Calculated properties

* ZnTi3N (Cmcm): r²SCAN bulk modulus 160 GPa
* melt-quenched amorphous Ga0.09Ge0.31Te0.27Se0.33: r2SCAN+rVV10 (remark: a learned potential made the glass) mass density ρ_m 4.938 g/cm3, E 24.008 GPa, mean coordination 2.888, bond length (mean) 2.532 Å, per-atom formation energy -0.161 eV atom⁻¹
* InPS (C2/m): GW (G0W0 from r2SCAN) calculated band gap E_g 1.9 eV
* stannite Ag2CdGeSe4 (I-42m), (100) surface, 5.9 Å film: PET-OMAD-S (machine-learned potential) specific surface energy 0.5 J/m^2
* ZrAlNaO4 (I-4): MACE-MPA-0 (machine-learned potential) C44 24.94 GPa, Poisson's ratio (Voigt–Reuss–Hill average) 0.272, speed of sound (longitudinal, polycrystalline) 4.932 km/s, transverse wave speed c_T in a polycrystalline solid 2.758 km/s, θ_D from elastic constants 354.3 K
* BeZnTe2 (Pmn21), zinc antisite on the tellurium site (ZnTe), site 2a: 0 0.1 0.38: DD-RSH-CAM (2+/+) defect level above the top of the valence band 0.71 eV, (2+/+) defect level below the bottom of the conduction band 2.16 eV, (+/0) defect level above the top of the valence band 1.16 eV, (+/0) defect level below the bottom of the conduction band 1.71 eV, (0/-) defect level above the top of the valence band 1.44 eV, (0/-) defect level below the bottom of the conduction band 1.43 eV
* melt-quenched amorphous Si0.4N0.4O0.2, vanadium dopant on a silicon site: HSE (remark: this method missed its lab check in oxides; a learned potential made the glass) trap level σ over sites (vertical transition +1 → 0, energies from E_v) 0.77 eV, trap level σ over sites (vertical transition 0 → -1, energies from E_v) 0.57 eV, trap level σ over sites (vertical transition -1 → 0, energies from E_v) 0.59 eV, trap level σ over sites (vertical transition -2 → -1, energies from E_v) 1.04 eV
* chalcopyrite silver indium sulfide, tantalum dopant on a silver site (TaAg), 1-in-10 replacement: HSE (remark: doubtful: the moment doesn't fit the electron count, so bands are partly filled on this k-mesh) calculated largest energy gap near the Fermi level 1.262 eV, calculated E_gap (HOMO-LUMO) 0.000 eV, net magnetic moment of the simulation cell (spin only) 0.501 μB, largest local spin magnetic moment μ_spin 0.593 μB [experimental value: undoped AgInS2 (chalcopyrite, I-42d): band gap = 1.9 eV (direct, at unspecified low temperature, electroreflectance)]
* CrNi4 (I4/m), (110) surface, 11.7 Å film: mBEEF calculated band gap E_g 0.0 eV
* Ba4As2O (Cmce): r2SCAN+rVV10 shear modulus 21.4 GPa, E 55.1 GPa, ν 0.28, mass per unit volume 5.21 g/cm3, bulk modulus under hydrostatic loading 42.7 GPa, universal elastic anisotropy index 0.47
* FeSrLi3N3 (R-3): HSE calculated band gap E_g 0.0 eV
* YCa2SrS4 (P2/m): r²SCAN stiffness matrix element C11 123 GPa, stiffness matrix element C12 33.5 GPa, stiffness matrix element C13 42.4 GPa, stiffness matrix element C22 123 GPa, stiffness matrix element C23 44.9 GPa, stiffness matrix element C33 114 GPa
* hexagonal GaNiMn: r²SCAN average volume per atom 13 Å³/atom
* Fe3MoO6 (R3): spin-polarised G0W0 from HSE06 HSE06+G0W0 offset of the lowest empty d level above the conduction band minimum 0.00 eV
* 2H-tungsten diselenide, (0001) plane strained biaxially by +3%: rVV10 lowest zone-center optical phonon frequency (negative if imaginary) 20.66 cm⁻¹, orientation-averaged phonon thermal conductivity at 300 K 25.75 W/m·K, κ_L (⊥ c, 300 K) 37.26 W/m·K, phonon thermal conductivity along the c-axis at 300 K 2.719 W/m·K, average lattice thermal conductivity of the isotopically pure crystal at 300 K 27.22 W/m·K [experimental value: unstrained WSe2 (P63/mmc): thermal conductivity = 2.45 W/(m K) (along c, 295 K, time-domain thermoreflectance), thermal conductivity = 40 W/(m K) (in the basal plane, 295 K, time-domain thermoreflectance)]
* Al7InN5AsP2 (Pm), ε_[010] = -2%, uniaxial: r²SCAN (remark: without LO-TO splitting) maximum zone-center phonon frequency (no LO-TO splitting) 727 cm⁻¹
* VNbS3 (P-3c1): r2SCAN+rVV10 average volume per atom 17 Å³/atom
* CsEuVS4 (P21/m): r2SCAN+rVV10 occupied V 3d band center relative to the valence band maximum -3.69 eV, number of 3p electrons per sulfur atom in filled states 4.6, occupied S 3p band center relative to the valence band maximum -3.27 eV
* ZnSn0.375Si0.625As2 (I-42d), random alloy: HSE E_g to the CB edge at the BZ-boundary k-point (0.5, 0.5, 0) 1.69 eV
* Ag2Hf (I4/mmm): r²SCAN d_NN(Ag–Ag) 2.85 Å, Hf–Ag nearest-neighbor distance 2.92 Å
* Ba2CoF6 (P-1), at 300 K: r2SCAN+U third-order force as a percentage of the second-order force for classical thermal displacements 23, 100 × τ_4ph⁻¹/τ_total⁻¹ for heat-carrying modes 18, off-diagonal contribution to lattice thermal conductivity in percent 31
* Ni9TiZrY (R3m): DFT-LDA density of states N(E) averaged over approximately E_F ± 0.4 eV 1.093 states/eV per atom
* Nb2O3 (R-3): r²SCAN energy offset between the first and second valence bands 1.22 eV
* tetragonal SnO2(100) deposited on monoclinic MgWO4(010), coincidence cell 2: r2SCAN+rVV10 W_sep 0.890 J/m^2, smallest cross-interface atomic separation 1.98 Å, interface dipole potential step ΔV 1.17 eV
* Ru2Ca2Si2B (C2/m): r²SCAN average volume per atom 18 Å³/atom
* RbGeIO6 (P312): r²SCAN energy offset between the first and second valence bands 0.00 eV
* Ba4Pb2Zn4B14O31 (P1): r²SCAN number of 5p electrons per barium atom in filled states 5.9, occupied Ba 5p band center relative to the valence band maximum -10.70 eV, number of 6s electrons per lead atom in filled states 1.8, occupied Pb 6s band center relative to the valence band maximum -5.38 eV, number of 6p electrons per lead atom in filled states 1.0, occupied Pb 6p band center relative to the valence band maximum -2.76 eV
* AgNiCaGe2 (I-4m2): r²SCAN resistivity × MFP, worst axis 12.7 ×10⁻¹⁶ Ω m²
* C16H2Br2F10N4 (P-1): HSE06+D3 calculated band gap E_g 3.0 eV
* LaPd4As3 (P4/mmm): r²SCAN density of states at the Fermi level 0.47 per eV per atom
* Rb2PdHg2Cl8 (C2/m), +1.5% shear strain between [010] and [001]: r²SCAN average nearest-neighbour interatomic distance 2.488 Å, minimum first-shell coordination distance d_min of Rb 3.368 Å
* Zr2O3(TeO3) (P21): r²SCAN calculated minimum direct energy gap 3.80 eV